| crystal | symmetry | system | method | remark | result | experimental value |
|---|---|---|---|---|---|---|
| AlB2N3 | I-4m2 | +1.6% biaxial strain in the (001) plane, other dimensions held | PBEsol | - | average nearest-neighbour interatomic distance 1.664 Å; shortest center-to-vertex distance in the B coordination polyhedron 1.626 Å; distance from B to its farthest first-shell neighbor 1.635 Å | - |
| CrB-type CaSi | - | - | PBE | - | volume per atom 23.7 A^3/atom | volume = 24.22 Å³/atom (diffraction) |
| Br6 Cd1 Ni2 | No. 12 | - | rev-vdW-DF2 | - | length of lattice vector a 16.09 Å; b lattice parameter 3.749 Å; unit-cell edge length c 7.730 Å; crystal density 5.178 g cm⁻³; average nearest-neighbour interatomic distance 2.566 Å; lattice angle β of the conventional cell 102.7 deg | - |
| Ca1 In2 Pb1 | No. 123 | - | r2SCAN | - | integrated solar absorptance A_sol of an optically flat surface 19 %; −ε1/ε2 at 633 nm 1.41; R(633 nm) 79 %; daylight transmittance at a film thickness of 10 nm 23 %; reflectance contrast between polarisations at 633 nm 8 points | - |
| Ag1 Ho1 Se2 | No. 166 | - | r2SCAN | - | enthalpy of formation -1.35 eV atom⁻¹ | - |
| CdIrSi3 | I4mm | - | PBEsol | - | enthalpy of formation -0.17 eV atom⁻¹ | - |
| 10^20.2 cm⁻³ Al-doped 4H-SiC from growth at 2200 °C and anion share 1 | - | - | VASP (PBEsol) | - | log10 of the free hole concentration p in cm⁻³ 19.77; supersaturation expressed as a chemical potential difference -0.512 eV | - |
| O2 Sb1 Y2 | No. 139 | - | r2SCAN | - | minimum plasma energy over polarizations 0.31 eV; integrated solar absorptance A_sol of an optically flat surface 46 %; daylight transmittance at a film thickness of 200 nm 57 %; ratio of the second-largest to the largest principal plasma energy 1 | - |
| Au2 C6 K3 | No. 164 | - | r²SCAN+rVV10 | - | transparency bandwidth above the lowest plasmon energy 1.00 eV; width of the spectral range with hyperbolic behavior 0.33 eV; C* 23; lightness index L* 39; colour coordinate a* -3; CIELAB yellow-blue coordinate b* -22 | - |
| PtSeI | P2/m | - | r²SCAN+D4 | - | crystal density 8.27 g cm⁻³; energy above the convex hull of competing phases 127 meV per atom; electronic density of states at the Fermi level N(EF) 0.25 per eV per atom | - |
| Mg1 S2 Se1 Zn2 | No. 156 | substitutional phosphorus impurity at the selenium site, at a (0001) biaxial strain of +1.5% (ordered structure's axes), site fraction 1/4 | PW91 | doubtful: it includes the strain energy of another functional's geometry | substitution energy 1.98 eV | - |
| Nb2C2H | No. 194 | - | r2SCAN | - | crystal density 7.41 g cm⁻³; energy above the convex hull of competing phases 298 meV per atom; cohesive energy Ec 6.36 eV atom⁻¹; electronic density of states at the Fermi level N(EF) 0.38 per eV per atom | - |
| ZrNbC2 | R-3m | - | r2SCAN | - | magnetic moment per atom 0.00 μB per atom | - |
| Ru2P | Fm-3m | - | PBE | - | C44 25.83 GPa; VRH Poisson's ratio 0.401; polycrystalline longitudinal sound velocity 5.915 km/s; isotropic aggregate VS 2.400 km/s; θD from elastic constants 334.2 K | - |
| hexagonal ReB2 | - | -1% strain applied along the [0001] axis | PET-OMAD-S (machine-learned potential) | - | volume per atom 8.9 A^3/atom | unstrained ReB2 (P63/mmc): volume = 9.08 Å³/atom (diffraction) |
| F1 I1 Ra1 | No. 129 | - | r²SCAN+rVV10 | without LO-TO splitting | highest Γ-point phonon frequency 239 cm⁻¹ | - |
| Ba2 O1 Te1 | No. 156 | under an applied pressure of 3 GPa | PBE | - | length of lattice vector a 4.465 Å; unit-cell edge length c 8.401 Å; crystal density 4.788 g cm⁻³; average nearest-neighbour interatomic distance 2.736 Å; shortest center-to-vertex distance in the Te coordination polyhedron 3.191 Å; distance from Te to its farthest first-shell neighbor 3.237 Å | - |
| Si: silicon with 2 Sb added and 1 Si removed, in charge state +1, structure 4a9604 | - | - | r2SCAN | - | E_rel (start = 0) -0.41 eV | - |
| β-SrCN2 | - | +0.8% biaxial strain parallel to (0001) | mBJ | doubtful | electron band mass 0.75 m_e | - |
| Hf1 Pt1 S1 Se3 | No. 6 | - | LDA | doubtful: it includes the strain energy of another functional's geometry | enthalpy of formation -0.86 eV atom⁻¹ | - |
| Ho1 In6 Na1 | No. 225 | - | r2SCAN | - | crystal density 7.36 g cm⁻³; electronic density of states at the Fermi level N(EF) 0.463 per eV per atom | - |
| Cr1 O2 Sr1 | No. 63 | - | r²SCAN+U+rVV10 | - | crystal density 4.92 g cm⁻³; energy above the convex hull of competing phases 72 meV per atom | - |
| Dy2CdO4 | Fd-3m | - | HSE06 | 4f levels left out | calculated direct band gap 4.06 eV | - |
| Lu2MgZr4O12 | P1 | - | r2SCAN | - | volume per atom 12.2 A^3/atom | - |
| fluorite-type AuGa2 | - | under an applied pressure of 2.5 GPa | PBE | - | DOS near EF (about ±0.2 eV) 0.294 states/eV per atom; mean Fermi speed 11.29 10⁵ m/s | - |
| AlGa2 | Fm-3m | - | PBEsol | - | C11 61.68 GPa; C12 56.73 GPa; C44 -3.04 GPa; Drude plasma energy ħω_p averaged over directions 9.523 eV; (ρλ)_avg over directions 7.482 10⁻¹⁶ Ω m² | - |
| Al16 Ru7 Sc6 | No. 225 | - | r2SCAN | - | volume per atom 16.1 A^3/atom | - |
| Bi2 Br9 Rb3 | No. 5 | - | r²SCAN+rVV10 | - | volume per atom 36.2 A^3/atom | - |
| Br1 Cs1 | No. 225 | using the CsI cell parameters | LDA | - | static relative permittivity 8.5 | unstrained Br1 Cs1 (CsCl type, Pm-3m): static permittivity = 6.5 (at 970 kHz) |
| Cs2PtAu2(CN)4 | P-1 | - | r²SCANh | - | enthalpy of formation -0.08 eV atom⁻¹ | - |
| zinc-blende CdTe | No. 216 | (001) plane strained biaxially by +1.5%, remaining dimensions unchanged | PBEsol | - | electron band mass 0.05 m_e | unstrained CdTe (zincblende, F-43m): electron mass = 0.1 m_e (300 K) |
| As2 In1 Rb3 | No. 166 | - | r²SCAN+rVV10 | - | crystal density 3.46 g cm⁻³; energy above the convex hull of competing phases 42 meV per atom; cohesive energy Ec 2.37 eV atom⁻¹ | - |